Simulation summary

compound & space group & system & method & remark & result & experimental value \\
\hline
Y2Si2S7 & C2/m & - & SevenNet-l3i5 (machine-learned potential) & - & Voigt–Reuss–Hill shear modulus 22.21 GPa; isotropic Young's modulus in the Voigt–Reuss–Hill (VRH) scheme 58.51 GPa; ν_H 0.317; longitudinal sound velocity v_l (polycrystalline) 5.469 km/s; aggregate shear-wave velocity V_S 2.830 km/s; θ_D from elastic constants 322.8 K & - \\
cubic gallium phosphide & - & O_P–S_P complex & HSE06 hybrid DFT & - & total magnetic moment in charge state +2 0 μ_B & - \\
Zn2NF & I-42d & - & r2SCAN meta-GGA & - & E above hull 29 meV/atom; cohesive energy per atom 3.14 eV/atom; ρ 5.16 g cm⁻³ & - \\
Ti4MoC4N & R-3m & - & r2SCAN meta-GGA & - & perceptual lightness L* 68; a* value 2; color parameter b* -5; C* (CIELAB color) 6 & - \\
Pt4BaAs6 & C2/c & (001) facet, top layer a half layer of BaPt2, then As & r2SCAN meta-GGA & - & tensile surface stress τ averaged over in-plane directions 0.7 N/m & - \\
AuYLa2Te5 & Cmc21 & - & r²SCAN+rVV10 & - & average Bader volume of La 23.6 Å3; average Bader volume of Y 15.8 Å3; average Bader volume of Au 25.6 Å3; average Bader volume of Te 37.7 Å3 & - \\
NaPb2GaO6 & R3 & - & r2SCAN meta-GGA & - & absolute value of eQV_zz/h at the gallium nucleus 3.55 MHz; highest-frequency Ga NQR line 1.78 MHz & - \\
Pb0.5Sr0.5ZrO3/PbZrO3 heterojunction, (001) orientation, at the in-plane lattice constant of Pb0.5Sr0.5ZrO3 & - & - & a dielectric-dependent hybrid with spin–orbit coupling & this method failed a lab check: barrier for electrons & CBO (PbZrO3 relative to Pb0.5Sr0.5ZrO3) -0.817 eV & - \\
CaAl2O4 & P63 & - & r2SCAN meta-GGA & - & high-frequency dielectric constant 2.77; ionic contribution to the dielectric constant 6.18; index of refraction 1.67; birefringence 0.015; sub-bandgap reflectance 0.062; optical polarizability 7.93 Å³ per formula unit & CaAl2O4 (P21/c): refractive index 1.643 (at 589 nm), size of the birefringence 0.02 (single crystal, at 589 nm) \\
K3LuV2O8 & P-3m1 & electrons & HSE06 with spin–orbit coupling & - & maximum power factor divided by relaxation time at 300 K 9.3 ×10¹⁰ W/(m K² s); maximum power factor divided by relaxation time at 600 K 22 ×10¹⁰ W/(m K² s); maximum power factor divided by relaxation time at 900 K 28 ×10¹⁰ W/(m K² s) & - \\
Tm2Al3Si2 & C2/m & - & r2SCAN meta-GGA & - & ε_1 at 633 nm 4.7; ε_2 at 633 nm 29 & - \\
CrTiP & P-62m & +0.8% (0001) biaxial strain & HSE06 hybrid DFT & - & density of electronic states g(E) within roughly 0.2 eV on either side of the Fermi level 0.305 states/eV per atom; total energy per atom referenced to zero strain 2.444 meV/atom; average in-plane normal stress (+ tensile, − compressive) 3.745 GPa & - \\
AlPtPdNi & I-4m2 & - & r2SCAN meta-GGA & - & absolute value of eQV_zz/h at the palladium nucleus 40.0 MHz & - \\
wurtzite-stannite Cu2MgSiSe4 & - & uniaxial [010] strain of +2.4% & r2SCAN meta-GGA & - & length of lattice vector a 7.877 Å; cell length b 6.945 Å; lattice parameter c 6.483 Å; ρ 4.639 g cm⁻³; nearest-neighbor distance averaged over all atoms 2.363 Å; distance from magnesium to the closest atom in its first coordination shell 2.569 Å & Cu2MgSiSe4 (Pmn21): a = 7.953, b = 6.797, c = 6.507 Å (single crystal, 293 K, single-crystal X-ray diffraction, on the paper's own axes); unstrained Cu2MgSiSe4 (orthorhombic, Pmn21): density 4.676 g/cm³ (single crystal, calculated from X-ray cell) \\
AlAgK2Sb2 & Ibam & - & r2SCAN meta-GGA & - & formation energy per atom -0.47 eV/atom & - \\
Cmcm LaRh(010) on Pnma Pd3B(001) & - & - & r²SCAN+rVV10 & - & interface separation energy 2.43 J/m2; shortest nearest-neighbour distance across the interface 2.23 Å; contact potential difference Φ(LaRh) − Φ(Pd3B) -2.26 eV & - \\
α-silver antimony sulfide & C2/c & Te_Sb defect & r²SCAN with HSE06 band edges & - & (+/-) thermodynamic transition level above the valence band edge 1.14 eV; (+/-) thermodynamic transition level below the conduction band edge 0.99 eV & - \\
RhZrSb & F-43m & - & r2SCAN meta-GGA & - & V/N 20.8 Å³/atom & - \\
Pd2P2O7 & C2/c & (100) surface, ending in half a plane of Pd over O, from the bulk band edges & r2SCAN meta-GGA & - & surface ionization potential 6.46 eV & - \\
TiIr3(100) (Pm-3m) on PbF4(001) (I4/mmm) & - & - & r²SCAN+rVV10 & - & shortest nearest-neighbour distance across the interface 1.96 Å; dipole potential step across the interface -3.29 eV & - \\
SnGeSiO6 & P312 & - & GGA-PBEsol & - & computed lowest direct band-gap energy E_dir 2.244 eV & - \\
InY3S6 & Pnnm & T/K = 300 & r2SCAN meta-GGA & - & frequency at which the normalised accumulated lattice thermal conductivity for 100 nm crystallites reaches 50% 73 cm⁻¹; frequency at which the normalised accumulated lattice thermal conductivity for 100 nm crystallites reaches 90% 166 cm⁻¹ & - \\
GdSI & Pmmn & T/K = 300 & r²SCAN+rVV10 & - & frequency at which the normalised accumulated lattice thermal conductivity for 100 nm crystallites reaches 50% 61 cm⁻¹; frequency at which the normalised accumulated lattice thermal conductivity for 100 nm crystallites reaches 90% 234 cm⁻¹ & - \\
LaSeF (lanthanum fluoride selenide) & P63/mmc & holes & HSE06 with spin–orbit coupling & - & 300 K Seebeck coefficient when doped to 1e+18 carriers per cubic centimeter 492 uV/K; 300 K Seebeck coefficient when doped to 1e+19 carriers per cubic centimeter 301 uV/K; 300 K Seebeck coefficient when doped to 1e+20 carriers per cubic centimeter 141 uV/K; 300 K Seebeck coefficient when doped to 1e+21 carriers per cubic centimeter 41 uV/K & - \\